Computed values

Task: estimate the DFT-LDA result for the NaZnAsO₄(100) surface [I4̄, tetragonal] (5.1 Å thin film).
Answer: surface ionization energy 6.15 eV

Q: What does r2SCAN meta-GGA give for the (001) surface of Sr2LaSbO6 [P21/c] (ending in O over O and LaSb, from the bulk band edges)?
A: The surface ionization energy is 5.40 eV.

Task: estimate the HSE06 hybrid DFT result for the AgMg₂GaSe₄(001) surface [I4̄2m, tetragonal] (outermost layer a half-occupied layer of Mg, subsurface 2 Se, from the bulk band edges).
Answer: surface ionization energy 7.41 eV

Q: What does HSE06 hybrid DFT give for the YCu₂O₄(211) surface [I4₁/a, tetragonal] (outermost layer O, subsurface YO₂, from the bulk band edges)?
A: The surface ionization energy is 6.55 eV.

Task: estimate the r2SCAN meta-GGA result for the Al₂S₃(010) surface [Cc, monoclinic].
Answer: surface ionization energy 6.38 eV

Task: estimate the r2SCAN+rVV10 result for the ordered ZnTe₀.₈S₀.₂(152) surface [Imm2, orthorhombic] (outermost layer Zn, subsurface Zn₃Te₄S, from the bulk band edges).
Answer: surface ionization energy 5.28 eV

Task: estimate the HSE06 hybrid DFT result for the orthorhombic Ca₂Si(001) surface (outermost layer Ca, subsurface Si, from the bulk band edges).
Answer: surface ionization energy 2.66 eV

Q: What does HSE06 hybrid DFT give for the Pb₄SnSe₅(100) surface [C2/m, monoclinic] (12.4 Å thin film)?
A: The surface ionization energy is 4.82 eV.

Q: What does HSE06 hybrid DFT give for the SiC(101̄2) surface [P6₃mc, hexagonal] (outermost layer C, subsurface Si (out of SiC), C, C, a half-occupied layer of Si, Si (out of SiC), SiC (out of SiC₂), C, C, 2 Si, Si (out of SiC), 2 C, C, Si, 2 Si (out of Si₂C) and SiC, from the bulk band edges)?
A: The surface ionization energy is 6.48 eV.
In the lab, SiC (phase not stated) shows a surface ionisation energy of 6.46 eV (p-type; sum of electron affinity and band gap).

Q: What does r2SCAN meta-GGA give for the RbVCl₆(010) surface [C2/m, monoclinic] (13.8 Å thin film)?
A: The surface ionization energy is 7.50 eV.

Q: What does r2SCAN meta-GGA give for the chalcopyrite ZnSiP₂(110) surface [I4̄2d, tetragonal]?
A: The surface ionization energy is 5.79 eV.

Task: estimate the r2SCAN meta-GGA result for the PbZrO₄(010) surface [P2/c, monoclinic].
Answer: surface ionization energy 7.24 eV

Task: estimate the HSE06 hybrid DFT result for the SrCa₂Bi₂(101̄1) surface [P3̄m1, trigonal] (outermost layer Ca, subsurface Bi, from the bulk band edges).
Answer: surface ionization energy 3.44 eV

Task: estimate the HSE06 hybrid DFT result for the (110) surface of half-Heusler HfIrSb [F-43m] (ending in HfIrSb over HfIrSb, from the bulk band edges).
Answer: surface ionization energy 4.44 eV

Q: What does HSE06 hybrid DFT give for the Sn₂SiGe₃(100) surface [I4̄m2, tetragonal] (film thickness: 4.2 Å, termination: H) (remark: doubtful: this k-mesh is coarse for a metal)?
A: The surface ionization energy is 5.08 eV.

Q: What does HSE06 hybrid DFT give for the Li₂ZrO₃(010) surface [Cmmm, orthorhombic] (14.2 Å thin film)?
A: The surface ionization energy is 6.95 eV.

Q: What does DFT (PBEsol) give for the CsAu₂P(010) surface [Cmcm, orthorhombic] (14.4 Å thin film)?
A: The surface ionization energy is 3.34 eV.

Q: What does r2SCAN+rVV10 give for the CdTe(100) surface [Pa3̄, cubic]?
A: The surface ionization energy is 5.41 eV.
As measured, CdTe (F-43m) has a surface ionisation energy of 5.8 eV.

Q: What does r2SCAN meta-GGA give for the CuZn₂AlSe₄(001) surface [I4̄2m, tetragonal] (outermost layer a half-occupied layer of Zn, subsurface 2 Se, from the bulk band edges)?
A: The surface ionization energy is 5.08 eV.

Q: What does r2SCAN meta-GGA give for the tetragonal SrZrO₃(001) surface [I4/mcm, tetragonal] (outermost layer SrO, subsurface ZrO₂, from the bulk band edges)?
A: The surface ionization energy is 4.41 eV.

Task: estimate the r2SCAN meta-GGA result for the zinc-blende ZnS(110) surface (outermost layer ZnS, subsurface ZnS, from the bulk band edges).
Answer: surface ionization energy 6.31 eV
Measurements on it find a surface ionisation energy of 7.5 eV ((110) face, photoemission).

Task: estimate the HSE06 hybrid DFT result for the ordered ZnSn₀.₅Ge₀.₅P₂(110) surface [I4̄, tetragonal] (outermost layer ZnSnP₂, subsurface P, from the bulk band edges).
Answer: surface ionization energy 5.56 eV

Task: estimate the HSE06 hybrid DFT result for the (011) surface of MnNbF6 [P-1] (ending in half a plane of F over 2 F and MnNb, from the bulk band edges).
Answer: surface ionization energy 6.28 eV

Q: What does r2SCAN+rVV10 give for the SnGeS₃(001) surface [P2₁/m, monoclinic]?
A: The surface ionization energy is 5.59 eV.

Q: What does r2SCAN meta-GGA give for the DyCo(CN)₆(112̄0) surface [P6₃/mmc, hexagonal] (outermost layer 2 C, subsurface 2 N and DyCoC₂N₂, from the bulk band edges) (remark: 4f levels left out)?
A: The surface ionization energy is 6.67 eV.

Q: What does r2SCAN meta-GGA give for the AgPtGaO₄(101) surface [Imma, orthorhombic] (outermost layer Ag, subsurface 3 O, from the bulk band edges)?
A: The surface ionization energy is 6.23 eV.

Task: estimate the mBEEF result for a (100) film of YInGaN3 (about 11 Å thick (on the ordered crystal's own axes), with P for the outermost N).
Answer: ionization energy 5.89 eV

Q: What does HSE06 hybrid DFT give for the Sc₃MoN₄(010) surface [P2/c, monoclinic] (12.4 Å thin film)?
A: The surface ionization energy is 2.03 eV.

Q: What does HSE06+D3(BJ) give for an atomically thin sheet of GeTiTe₃ [R3̄, rhombohedral] (1L) (remark: doubtful)?
A: The surface ionization energy is 5.39 eV.

Q: What does HSE06 hybrid DFT give for the CaY₂Te₂Se₂(111) surface [P2/m, monoclinic] (outermost layer Se, subsurface CaY₂Te₂, from the bulk band edges)?
A: The surface ionization energy is 5.39 eV.

Task: estimate the r2SCAN+D4 result for a sheet of GaSe (two layers, parallel, Se over a deeper Se).
Answer: ionization energy 5.61 eV

Task: estimate the r2SCAN+U result for the perovskite Mn₂CrSbO₆(101) surface (outermost layer O, subsurface O, O and Mn₂CrSb, from the bulk band edges).
Answer: surface ionization energy 6.04 eV